Simulation summary

Within DFT-r2SCAN, AlGa2N3 (Imm2) is found to have a cell volume per atom of 11.1 Å³ per atom.

Within DFT (LDA), In2Ga3AsBi4 (R3m) is found to have a cell volume per atom of 31.3 Å³ per atom.

CsO2Tl (R-3m) was studied in r2SCAN+D4, where its cell volume per atom equals 18.2 Å³ per atom.

Ba4FIN2 (R-3m) was studied in DFT (LDA), where its cell volume per atom equals 25.3 Å³ per atom.

Within DFT-r2SCAN, HfP2Ti2Zr (I4mm) is found to have a cell volume per atom of 16.2 Å³ per atom.

Cr8FeMn3O16 (Cm) was studied in r2SCAN+U, where its cell volume per atom equals 10.7 Å³ per atom.

Fe2AlSi (P4/mmm) was studied in DFT-r2SCAN, where its cell volume per atom equals 10.7 Å³ per atom.

Within r2SCAN+rVV10, a random alloy of As1.8Sb0.2Te3 (R-3m) is found to have a cell volume per atom of 29.1 Å³ per atom.

CPY3 (Cmcm) was studied in DFT-r2SCAN, where its cell volume per atom equals 21.1 Å³ per atom.

CuNi2Si4 (R-3m) was studied in DFT-r2SCAN, where its cell volume per atom equals 13.2 Å³ per atom.

Ga2GeIn (R-3m) was studied in DFT-r2SCAN, where its cell volume per atom equals 21.5 Å³ per atom.

Within r2SCAN+rVV10, CrITe (I41md) is found to have a cell volume per atom of 29.4 Å³ per atom.

Within DFT-HSE06, Al2Ga3N3Sb2 (R3m) is found to have a cell volume per atom of 16.8 Å³ per atom.

NiV (P4/mmm) (+0.5% uniaxial strain along [001]) was studied in MEAM (force field), where its cell volume per atom equals 12.4 Å³ per atom.

Within DFT-r2SCAN, RhCo2Ir9 (P4/mmm) is found to have a cell volume per atom of 13.6 Å³ per atom.

Within DFT-r2SCAN, As3Ga5InSb3 (P3m1) is found to have a cell volume per atom of 26.8 Å³ per atom.

Within DFT-r2SCAN, As2BaPd (Cmcm) is found to have a cell volume per atom of 23.6 Å³ per atom.

Within DFT-r2SCAN, NaNpO5P (C2/c) is found to have a cell volume per atom of 14.4 Å³ per atom.

Within DFT-r2SCAN, PPt5W (P4/mmm) is found to have a cell volume per atom of 15.3 Å³ per atom.

Within DFT-r2SCAN, Ca2CuZn3 (R-3m) is found to have a cell volume per atom of 18.9 Å³ per atom.

B6Co2Np (Immm) was studied in DFT-r2SCAN, where its cell volume per atom equals 8.8 Å³ per atom.

Pt4SiSr4 (P42/n) was studied in DFT-r2SCAN, where its cell volume per atom equals 26.0 Å³ per atom.

Within DFT-r2SCAN, Al3C2 (P-3m1) is found to have a cell volume per atom of 11.5 Å³ per atom.

BaLiSb (P63/mmc) was studied in r2SCAN+rVV10, where its cell volume per atom equals 31.6 Å³ per atom. In experiments on BaLiSb (P63/mmc), the volume is 31.22 Å³/atom (293 K, diffraction).

Within DFT-r2SCAN, Al2Au10Ba (Fmmm) is found to have a cell volume per atom of 19.4 Å³ per atom.

Within DFT-HSE06, α-lithium nitride is found to have a cell volume per atom of 10.7 Å³ per atom. As measured, it has a volume of 11.36 Å³/atom (diffraction).

Within DFT-PBEsol, GeTaV (Fmmm) is found to have a cell volume per atom of 15.3 Å³ per atom.

Within rVV10, Fe3Al2Si3O12 (Ia-3d) is found to have a cell volume per atom of 9.9 Å³ per atom. Experiment gives Fe3Al2Si3O12 (Ia-3d) a volume of 9.54 Å³/atom (100 K, diffraction).

Within DFT-HSE06, LaLuSbTe (R3m) is found to have a cell volume per atom of 31.0 Å³ per atom.

Within DFT (LDA), CoNiZr2 (P21/m) (+1% biaxial strain in the (001) plane) is found to have a cell volume per atom of 15.5 Å³ per atom.

Within DFT-r2SCAN, CoHoSn (Pnma) is found to have a cell volume per atom of 20.6 Å³ per atom.

Within DFT-r2SCAN, LaIr3Al5 (Pnma) is found to have a cell volume per atom of 16.9 Å³ per atom.